Calculated properties

r2SCAN run on moncheite (PtTe₂) finished: phonon-limited resistivity at 300 K along the best direction = 32.96 μΩ cm, ratio of the highest to the lowest resistivity by direction = 1.02, phonon-limited resistivity at 77 K by Ziman's formula in r2SCAN = 6.42 μΩ cm, rise of the phonon-limited resistivity with temperature at 300 K in r2SCAN = 0.35 % per K, Drude lifetime of the electrons at 300 K in r2SCAN = 11.6 fs, plasma energy in r2SCAN = 3.55 eV [experiment: plasma energy = 3.43 eV (in the basal plane, at 10 K, from infrared reflectivity, on a single crystal)]
PBEsol run on Pt2Si (I4/mmm) finished: phonon-limited resistivity at 300 K along the best direction = 3.47 μΩ cm, ratio of the highest to the lowest resistivity by direction = 1.35, phonon-limited resistivity at 77 K by Ziman's formula = 0.79 μΩ cm, rise of the phonon-limited resistivity with temperature at 300 K = 0.361 % per K, Drude lifetime of the electrons at 300 K = 22.1 fs, plasma energy in PBEsol = 7.26 eV
PBEsol run on tetragonal Al2 La1 Zn2 (I4/mmm) finished: phonon-limited resistivity at 300 K along the best direction = 11.55 μΩ cm, ratio of the highest to the lowest resistivity by direction = 2.18, phonon-limited resistivity at 77 K by Ziman's formula = 2.20 μΩ cm, rise of the phonon-limited resistivity with temperature at 300 K = 0.37 % per K, Drude lifetime of the electrons at 300 K = 16.4 fs, plasma energy in PBEsol = 4.61 eV
PBEsol run on cubic In1 Rh2 Zn1 (Fm-3m) finished: phonon-limited resistivity at 300 K along the best direction = 3.58 μΩ cm, ratio of the highest to the lowest resistivity by direction = 1.00, phonon-limited resistivity at 77 K by Ziman's formula = 0.61 μΩ cm, rise of the phonon-limited resistivity with temperature at 300 K = 0.355 % per K, Drude lifetime of the electrons at 300 K = 44.5 fs, plasma energy in PBEsol = 5.54 eV